Calculated properties

According to r2SCAN+rVV10, Ca2 P2 Se6 [#148] (at 300 K) has a single-grain lattice thermal conductivity κ_l (a axis, 100 nm grain) of 2.3 W/(m·K), a lattice thermal conductivity κ_L of an individual 100 nm crystallite along the b axis of 2.3 W/(m·K) and a lattice thermal conductivity along the c axis within a single 100 nm grain of 0.46 W/(m·K). According to HSEsol, L12 CoPt3 has a net magnetization of 0.8 μB per atom. When it is measured, the saturation moment per atom is 0.61 μB. At the r2SCAN+U+rVV10 level, I8 Mn2 Tl3 [#12] shows a 6s-projected electron count per Tl site in the occupied bands of 1.9, a thallium 6s band centre (filled states only, Fermi level at zero) of -4.23 eV, a 6p-projected electron count per Tl site in the occupied bands of 1.0, a 3d-projected electron count per Mn site in the occupied bands of 5.3, a manganese 3d band centre (filled states only, Fermi level at zero) of -3.96 eV and a 5p-projected electron count per I site in the occupied bands of 5.4. According to r2SCAN+rVV10, Ba2ZnSnS5 [Cmc21] has a specific heat at constant volume at 298 K of 0.338 J/g·K. According to r2SCAN+rVV10 with HSE06 band edges, P63/mmc GaS(0001) on R3m MoS2(0001) has a ΔE_v (GaS relative to MoS2) of -0.43 eV and a ΔE_c (GaS relative to MoS2) of 0.44 eV. According to BEEF-vdW, Al2W3O12 [Pbcn] has a compression modulus of 59 GPa. At the r2SCAN meta-GGA level, Cr1 Ga5 Rh6 [#65] shows a zz component of the Cr electric-field-gradient tensor in its principal axis system of 1.26 ×10²¹ V/m², an EFG asymmetry (Cr) of 0.41, a Cr quadrupolar coupling magnitude of 4.55 MHz and a highest Cr NQR frequency of 2.34 MHz. At the PET-OMat-S (machine-learned potential) level, Mo1 Ni1 Pt3 [#15] shows a lowest Γ-point phonon frequency excluding acoustic modes (imaginary reported as negative) of 63.35 cm⁻¹. According to DFT (PBEsol), Mg1 S1 Se1 Te2 Zn3 [#5] has a cell volume per atom of 25 Å³ per atom. According to r2SCAN meta-GGA, Bi1 C2 Na1 O6 [#26] has a Bi quadrupolar coupling magnitude of 57.6 MHz and a highest Bi NQR frequency of 9.42 MHz. According to r2SCAN meta-GGA, La5Sn3C [P63/mcm] has a La–C nearest-neighbor distance of 2.68 Å and a La–Sn nearest-neighbor distance of 3.36 Å. At the r2SCAN+rVV10 level, C10H16BrN2S4Sb [#2] shows a ΔE_f of -0.1 eV per atom. At the DFT (PBEsol) level, Ag1 Cd1 La1 Sb2 [#156] (+3% shear strain between [11-20] and [1-100]) shows a strain energy per atom of 2.376 meV atom⁻¹ and a σ_shear of 0.922 GPa. At the PBEsol+DMFT level, K2NiH4 [I4/mmm] shows a calculated E_gap of 1.7 eV. At the r2SCAN meta-GGA level, Ga3 Si2 Y2 [#12] shows a Si–Si nearest-neighbor distance of 2.33 Å, a Ga–Si nearest-neighbor distance of 2.60 Å and an Y–Si nearest-neighbor distance of 2.91 Å. At the AM05 level, Bi1 In2 Sr2 [#65] shows an electronic density of states near the Fermi level (within about 0.2 eV) of 0.479 states/eV per atom.